Computed values

Ga2AlPAs2 (space group Imm2), -2% equibiaxial strain in (010) by HSE06@PBE → calculated E_g (direct) 1.950 eV
Bi7SbTe12 (space group Pm) by r2SCAN+rVV10 → calculated E_g (direct) 0.760 eV
AlBAs2 (space group P-4m2), -2% equibiaxial strain in (100) by rMGGAC → calculated E_g (direct) 0.898 eV
Pb5CdS6 (010) surface (space group C2/m), 12.3 Å slab by HISS+SOC → calculated E_g (direct) 1.726 eV
PbHfO3 (space group Ima2) by DD-r2SCANH → calculated E_g (direct) 4.090 eV; vs measured: PbHfO3 (perovskite, Pbam): band gap = 3.4 eV (optical measurement)
Bi3O4Br (space group P4/mmm) by GGA-PBEsol → calculated E_g (direct) 1.494 eV
HfTiS3Se (space group Pm), +1.5% equibiaxial strain in (100) by HSE06+D3 → calculated E_g (direct) 1.115 eV, strain-induced change in total energy 4.404 meV per atom, ⟨σ_∥⟩ (tension positive) 2.369 GPa
defect chalcopyrite mercury selenogallate (space group I-4) by GGA-PBEsol → calculated E_g (direct) 0.941 eV; vs measured: smallest direct gap = 1.95 eV (thiogallate, 300 K, optical)
RuO4 (space group C2/c), +2% biaxial strain in the (001) plane by LDA → calculated E_g (direct) 2.707 eV
CsSrBiBr6 (space group P312), +1.6% equibiaxial strain in (11-20) by HISS → calculated E_g (direct) 4.843 eV
aluminum orthoniobate (space group P2/c) by HSE03 → calculated E_g (direct) 4.761 eV
MgPb2SSe2 (space group Cmc21) by r2SCANh → calculated E_g (direct) 1.843 eV
Cs2LiScCl6 (space group Fm-3m) by evGW@r2SCAN → calculated E_g (direct) 8.671 eV
LiPbNO (space group R3m), on the lattice of LiGeNO by r²SCAN → calculated E_g (direct) 0.337 eV
NaBiHf2O6 (space group R3) by r²SCAN → calculated E_g (direct) 3.771 eV
KAlSeTe (space group I2_12_12_1), +3.6% uniaxial deformation along [010], cell otherwise fixed by HSE → calculated E_g (direct) 3.245 eV, strain-induced change in total energy 6.660 meV per atom, uniaxial tensile stress (negative in compression) 1.706 GPa
ordered Sn0.25Si0.75 (space group P-4m2), uniaxial [100] strain of +3% by SCAN → calculated E_g (direct) 0.406 eV
LiCuZnHfS4 (space group P222), +1% uniaxial strain along [010] by AM05 → calculated E_g (direct) 1.497 eV
Ga3Al5PAs7 (space group R3m), pressurized to 4.5 GPa by HSE → calculated E_g (direct) 2.372 eV
BiCsSe2 (space group R-3m), in the SmCsSe2 lattice by HISS → calculated E_g (direct) 2.272 eV
InAl3PAs3 (space group Pmm2), at 4 GPa by HSE → calculated E_g (direct) 1.984 eV
8H-zinc(II) sulfide, +0.8% equibiaxial strain in (11-20) by HSE → calculated E_g (direct) 3.314 eV; vs measured: unstrained ZnS (8H, P63mc): band gap = 3.83 eV
PbMg4S3Se2 (space group Imm2) by HSE → calculated E_g (direct) 2.511 eV
In2GaAlO6 (space group Cm), +0.5% biaxial strain in the (010) plane by r²SCAN → calculated E_g (direct) 2.537 eV